Simulation summary

Mg4AgIn5 [P4/mmm, No. 123] was studied in DFT (r2SCAN), where its wavelength of the reflectance dip equals 480 nm and its reflectance at the dip equals 81 %.
Within a learned potential, amorphous Sb21Ga6Te73 is found to have a density of 5.910 g/cc, a number of atoms per unit volume of 28.961 atoms/nm³ and an average coordination number of 2.992.
Within DFT (r2SCAN), Ti3WN6 [R-3] is found to have a density of 6.37 g/cc and a cohesion energy of 6.28 eV atom⁻¹.
hexagonal hafnium diboride was studied in DFT (r2SCAN), where its unit-cell parameter a equals 3.136 Å, its lattice constant c equals 3.481 Å, its density equals 11.21 g/cc, its avg. NN distance rNN equals 2.044 Å and its minimum distance between any two atoms equals 1.810 Å. Measurements on HfB2 (P6/mmm) find a = 3.14, c = 3.48 Å (powder) and a density of 11.2 g/cm³ (AlB2 type, X-ray density).